First-principles data

Compound; Symmetry; System; experiment; Theory; Volume [A^3/atom]
V5Ge3; I4/mcm; -; V5Ge3 (P63/mcm): volume = 14.23 Å³/atom (diffraction); BLYP; 14.5
Mg₂AsP₇; P1, triclinic; -; -; TPSS; 20.2
K5As4; P21; -; -; r²SCAN+rVV10; 35.6
GaHf₂C; R3m, rhombohedral; -; -; r²SCAN+SOC; 16.2
CuAgS; Cmcm, orthorhombic; -; volume = 18.00 Å³/atom (diffraction); DFT-r2SCAN; 18.3
LaZnAl2Ge; I4mm; -; -; DFT-r2SCAN; 19.9
Pd0.746Rh0.254; Fm-3m; random alloy; -; DFT-r2SCAN; 14.8
SnSi₃Ge₄; P4̄3m, cubic; -; -; GFN1-xTB (tight binding); 24.1
AlGa₂NAs₂; P3̄m1, trigonal; -; -; WC; 15.5
Sc6AlN7; I4/mmm; -; -; DFT-r2SCAN; 11.0
TaMnCa₂O₆; P1̄, triclinic; -; -; r²SCAN+U; 11.7
BeRbCsI₄; P2₁/m, monoclinic; -; -; r²SCAN+rVV10; 41.1